DFT results

antifluorite rubidium sulphide (Fm-3m) by PBE+D2 -> volume 37.9 Å³ per atom [experimental value: volume = 37.31 Å³/atom (diffraction)]
ordered Ge0.5Sn0.5O2 (Cmmm), uniaxial ε_[010] = +3%, ε⊥ = 0 by SevenNet-l3i5 (machine-learned potential) (remark: without LO-TO splitting) -> top optical phonon 716 cm⁻¹
AuNbS2 (P63/mmc) by r²SCAN -> density 7.82 g/cm³, energy above competing phases -38 meV/atom, states at Fermi level 0.05 per eV per atom
LiMn2Te2I (Cmc21) by HSE06 -> calculated least direct gap 3.53 eV
Li4Ti3O8 (C2), element: Li by r2SCAN+U -> mean binding energy of Li in the voids 1.75 eV per atom, mean voltage on filling with Li 1.75 V, swelling on filling with Li -0.5 %, energy above rivals once filled with Li 2 meV per atom
BaCu2S2 (I4/mmm), (001) biaxial strain, ε = +1% by PBEsol -> lowest optical phonon at the zone centre (negative if imaginary) 75.08 cm⁻¹, mean lattice thermal conductivity at 300 K 1.612 W/(m K), lattice thermal conductivity across the c axis at 300 K 1.715 W/(m K), lattice thermal conductivity along the c axis at 300 K 1.407 W/(m K), mean lattice thermal conductivity at 300 K with a single isotope of each element 1.616 W/(m K) [experimental value: unstrained BaCu2S2 (I4/mmm): thermal conductivity = 0.86 W/(m K) (polycrystal, 295 K, laser flash), thermal conductivity = 0.6 W/(m K) (polycrystal, 295 K, total thermal conductivity)]
Mg2Ru2Al (I4/mmm) by r2SCAN, from the optical spectrum -> plasma energy of the free electrons 4.68 eV
hexagonal YGaO3 (P63cm) by r²SCAN -> binding energy of a hydrogen-like donor 47.14 meV, orbital radius of a hydrogen-like donor 12.2 Å, static permittivity that screens a point charge 12.3
Li5Ni2N3 (C2/m) by r²SCAN -> energy of formation -0.32 eV per atom
LaBN2 (R-3c) by r2SCAN+rVV10 -> net moment 0.00 μB per atom
Li6Ba2Au (P-3m1) by r2SCAN+rVV10 -> volume 28.8 Å³ per atom
β-Sn (I41/amd) by PBEsol -> resistivity times mean free path, ρλ (in the basal plane) 7.852 10⁻¹⁶ Ω m², resistivity times mean free path, ρλ (along c) 8.848 10⁻¹⁶ Ω m²